Calculated properties

Ca2La3NpN6 (P-1, triclinic)
functional: HSE
theoretical band gap: 1.1 eV

Pb3SnTe3S (Cm, monoclinic)
functional: PET-MAD-S 1.6 (machine-learned potential)
formation enthalpy: -0.5 eV atom⁻¹

SrGe2 (P-3m1, trigonal)
functional: r²SCAN
mean atomic volume: 25 Å^3/atom
lab value: volume = 25.11 Å³/atom (diffraction)

UPd2Al3 (P6/mmm, hexagonal)
functional: r²SCAN
U spin moment magnitude (with SOC): 2.24 Bohr magnetons

SrZnSi (P-6m2, hexagonal)
functional: r²SCAN
density of states at the Fermi energy: 0.35 per eV per atom

Ta2Mo3 (Fmmm, orthorhombic)
functional: rev-vdW-DF2
mean atomic volume: 17 Å^3/atom

MgGe2S2Se (Immm, orthorhombic)
functional: mBEEF
electron band mass: 0.20 mₑ

Ru7B3(10-10) (P63mc) with a Na(110) (Im-3m) overlayer
functional: r2SCAN+rVV10
ideal work of separation: 1.69 J/m²
shortest interatomic distance across the interface: 2.55 Å
contact potential difference Φ(Na) − Φ(Ru7B3): -1.91 eV

Cu2Au6Al (C2/m, monoclinic)
functional: r²SCAN
Cu 3d partial density of states at the Fermi level per eV per Cu atom: 0.11
Au 5d partial density of states at the Fermi level per eV per Au atom: 0.083
Al 3p partial density of states at the Fermi level per eV per Al atom: 0.42

Ag6SiO4(SO4) (I41/amd, tetragonal)
functional: r2SCAN with spin–orbit coupling
remark: The undoped crystal's own electrons and holes change the coefficient by 10 μV/K or more up to 10¹⁹ per cm³ at 300 K, up to 10²⁰ at 600 K and up to 10²⁰ at 900 K, and the second set's often at heavier doping and lower temperature too. Those values, of which some even have their sign reversed, hang on the gap, and on giving electrons and holes the same relaxation time. r2SCAN usually makes a gap too narrow. HSE06 gives these bands a gap of 0.90 eV
thermoelectric power of the undoped crystal at room temperature with density-of-states scattering: -181 uV/K
thermoelectric power of the undoped crystal at 600 K with density-of-states scattering: -141 uV/K
thermoelectric power of the undoped crystal at 900 K with density-of-states scattering: -131 uV/K

tarapacaite (K2CrO4)
functional: r2SCAN0
static εr: 7
lab value: static permittivity = 7.3 (293 K)

TaNbMo (I4mm, tetragonal)
functional: r²SCAN
reflectivity (450 nm): 56 %
reflectivity (550 nm): 55 %
reflectivity (633 nm): 58 %
reflectivity (650 nm): 58 %

MnIn12 (Im-3, cubic)
functional: PBEsol+DMFT
largest long-lived d-shell local moment in the paramagnetic state: 3.669 Bohr magnetons
max. d-shell μ_inst: 3.784 Bohr magnetons

Na2Au2SeS (Amm2, orthorhombic)
functional: HSE
theoretical band gap: 2.8 eV

Au2O(SeO3)2 (Pba2, orthorhombic), conduction electrons
functional: r2SCAN with spin–orbit coupling
Seebeck coefficient at 900 K and a carrier concentration of 1e+18 cm⁻³: -677 uV/K
Seebeck coefficient at 900 K and a carrier concentration of 1e+19 cm⁻³: -480 uV/K
Seebeck coefficient at 900 K and a carrier concentration of 1e+20 cm⁻³: -286 uV/K
Seebeck coefficient at 900 K and a carrier concentration of 1e+21 cm⁻³: -120 uV/K

Ba2Cu3O5 (Immm, orthorhombic), (011) surface, terminated by a half layer of Ba over O
functional: r²SCAN
surface energy γ̄ (mean of top and bottom surfaces): 0.90 J/m²
half the trace of the mean surface stress tensor (tensile positive): 1.1 N/m